DFT results

According to DFT-r2SCAN, La₄Ru₄Si₃Ge (space group No. 107) (at 1 GPa) (remark: without LO-TO splitting) has a highest-frequency Γ mode without LO–TO splitting of 356 cm^-1.
According to DFT-r2SCAN, CuAlHfS₄ (space group No. 74) (remark: without LO-TO splitting) has a highest-frequency Γ mode without LO–TO splitting of 398 cm^-1.
According to r2SCAN+rVV10, SrAu₂GeS₄ (space group No. 23) (remark: without LO-TO splitting) has a highest-frequency Γ mode without LO–TO splitting of 376 cm^-1.
At the DFT-PBEsol level, LaInO3 (space group P63/mmc) (-1.2% biaxial strain in the (0001) plane) (remark: without LO-TO splitting) shows a highest-frequency Γ mode without LO–TO splitting of 612 cm^-1.
According to DFT-PBEsol, BeCd₂Te₃ (space group No. 156) (remark: without LO-TO splitting) has a highest-frequency Γ mode without LO–TO splitting of 471 cm^-1.
In the lab, AgCN (R3m) shows a highest zone-centre phonon of 2164 cm⁻¹ (powder, infrared spectroscopy). At the PBEsol+D3(BJ) level, AgCN (space group No. 183) (remark: doubtful: it relaxed to a cell whose proportions differ from the given one's by over 8%; without LO-TO splitting) shows a highest-frequency Γ mode without LO–TO splitting of 2250 cm^-1.
At the DFT-PBEsol level, Sc₂GeSe₄ (space group No. 12) (remark: without LO-TO splitting) shows a highest-frequency Γ mode without LO–TO splitting of 275 cm^-1.
At the DFT-PBEsol level, PbSn (space group No. 166) (ε = -3% along [11̄00], all other strain components zero) (remark: without LO-TO splitting) shows a highest-frequency Γ mode without LO–TO splitting of 166 cm^-1.
At the Stillinger-Weber (force field) level, Hg₂Zn₅Se₇ (space group No. 119) (remark: without LO-TO splitting) shows a highest-frequency Γ mode without LO–TO splitting of 332 cm^-1.
According to DFT-PBEsol, V₅Pd (space group No. 12) (remark: without LO-TO splitting) has a highest-frequency Γ mode without LO–TO splitting of 327 cm^-1.
At the PET-OMat-S (machine-learned potential) level, W₂InC (space group No. 194) (remark: without LO-TO splitting) shows a highest-frequency Γ mode without LO–TO splitting of 590 cm^-1.
At the DFT-r2SCAN level, EuCa₃Zn₂ (space group No. 99) (remark: without LO-TO splitting) shows a highest-frequency Γ mode without LO–TO splitting of 168 cm^-1.
At the DFT-PBEsol level, K₂SiP₂ (space group No. 72) (remark: without LO-TO splitting) shows a highest-frequency Γ mode without LO–TO splitting of 484 cm^-1.
According to DFT-r2SCAN, Au₃NbSe₂Te₂ (space group No. 35) (lattice parameters set to Ag₃NbSe₂Te₂ values) (remark: without LO-TO splitting) has a highest-frequency Γ mode without LO–TO splitting of 276 cm^-1.
According to DFT-PBEsol, CaY₂Cu₂Au (space group No. 107) (lattice parameters set to CaY₂Pt₂Au values) (remark: without LO-TO splitting) has a highest-frequency Γ mode without LO–TO splitting of 204 cm^-1.
At the DFT-r2SCAN level, Tm6Zn23 (space group Fm-3m) (remark: without LO-TO splitting) shows a highest-frequency Γ mode without LO–TO splitting of 240 cm^-1.
According to PET-OMat-S (machine-learned potential), Sb3GaAlN5 (space group R3m) (remark: without LO-TO splitting) has a highest-frequency Γ mode without LO–TO splitting of 691 cm^-1.
At the DFT-PBEsol level, LiIn₂SbTe₂ (space group No. 119) (+1.5% biaxial strain parallel to (110), zero out-of-plane strain) (remark: without LO-TO splitting) shows a highest-frequency Γ mode without LO–TO splitting of 308 cm^-1.
At the PET-OMAD-S (machine-learned potential) level, Hf₆SnSi (space group No. 200) (remark: without LO-TO splitting) shows a highest-frequency Γ mode without LO–TO splitting of 199 cm^-1.
At the rev-vdW-DF2 level, ZnAl₂SnO₆ (space group No. 164) (remark: without LO-TO splitting) shows a highest-frequency Γ mode without LO–TO splitting of 860 cm^-1.
According to DFT (LDA), Bi2Br4ICl (space group Cm) (remark: without LO-TO splitting) has a highest-frequency Γ mode without LO–TO splitting of 208 cm^-1.
At the PET-OMat-S (machine-learned potential) level, CaReF₆ (space group No. 148) (+2% biaxial strain parallel to (112̄0), zero out-of-plane strain) (remark: without LO-TO splitting) shows a highest-frequency Γ mode without LO–TO splitting of 637 cm^-1.
At the r2SCAN+rVV10 level, C₂H₃Cl₃GaN (space group No. 62) (remark: has imaginary modes; without LO-TO splitting) shows a highest-frequency Γ mode without LO–TO splitting of 3116 cm^-1.
At the DFT-r2SCAN level, Ga₃As₂Sb (space group No. 36) (remark: without LO-TO splitting) shows a highest-frequency Γ mode without LO–TO splitting of 258 cm^-1.